Calculated properties

When Zr3AsSe3 (Pm-3m) is calculated with r²SCAN, the energy of formation is -1.41 eV per atom. In experiments on SiC (phase not stated), the formation enthalpy is -65.29 kJ/mol (298.15 K). We ran r²SCAN on rock-salt SiC (non-spin-polarized) and found that its energy of formation is 0.53 eV per atom. When ZnIr3Ta2Sb3 (Imm2, No. 44) is calculated with HSE06, the energy of formation is -0.65 eV per atom. When MoSc2LiSi2 (P21/m, No. 11) is calculated with r²SCAN, the energy of formation is -0.58 eV per atom. When Fe2Li5N4 (I222, No. 23) is calculated with r²SCAN, the energy of formation is -0.48 eV per atom. When Li2ZnGeS4 (Pc) is calculated with r²SCAN, the energy of formation is -1.04 eV per atom. When antiperovskite InSc3C (Pm-3m, No. 221) is calculated with PBE, the energy of formation is -0.72 eV per atom. We ran r2SCAN+rVV10 on BiBa2SbAs (Imm2, No. 44) and found that its energy of formation is -1.03 eV per atom. We ran r2SCAN+D4 on NH4P (P21/c, No. 14) and found that its energy of formation is -0.15 eV per atom. We ran r²SCAN on Li6Sb (R-3m, No. 166) and found that its energy of formation is -0.40 eV per atom. Experiment gives HfN (Fm-3m) a formation enthalpy of -88.2 kcal/mol (B1, 298 K). When rock-salt HfN is calculated with r²SCAN, the energy of formation is -1.88 eV per atom. When TiPbF6 (R-3, No. 148) is calculated with r²SCAN, the energy of formation is -3.29 eV per atom. When Ni2ZrSi2 (I4/mmm, No. 139) is calculated with LDA, the energy of formation is -0.91 eV per atom. When FeSO4 (Cmcm) is measured, the formation enthalpy is -932 kJ/mol (powder, 298.15 K, enthalpy of solution). When FeSO4 (Cmcm) is calculated with PBEsol, the energy of formation is -1.27 eV per atom. We ran r²SCAN on Ta2VC2 (R3m) and found that its energy of formation is -0.63 eV per atom. When Li3NiMn2O6 (C2) is calculated with r2SCAN+U, the energy of formation is -1.98 eV per atom. Experiment gives NbOBr3 (phase not stated) a formation enthalpy of -179.3 kcal/mol (298 K). We ran r2SCAN+D4 on NbOBr3 (P-421m, No. 113) and found that its energy of formation is -1.58 eV per atom. When Sn4Rh (I41/acd, No. 142) is calculated with r²SCAN, the energy of formation is -0.20 eV per atom. We ran r2SCANh on TaThLuO6 (Cm, No. 8) and found that its energy of formation is -3.58 eV per atom. When Co6TiGe6 (P6/mmm, No. 191) is calculated with rSCAN (remark: doubtful: it includes the strain energy of another functional's geometry), the energy of formation is -0.17 eV per atom. We ran r²SCAN on Th2Si (I4/m, No. 87) and found that its energy of formation is -0.56 eV per atom. When Ti2AlC MAX phase (P63/mmc) is calculated with PBE, the energy of formation is -0.74 eV per atom. When TaLiN2 (I41/amd, No. 141) is calculated with r2SCAN+rVV10, the energy of formation is -1.32 eV per atom. We ran r2SCAN+U on CrFe3O6 (C2/m, No. 12) and found that its energy of formation is -1.82 eV per atom.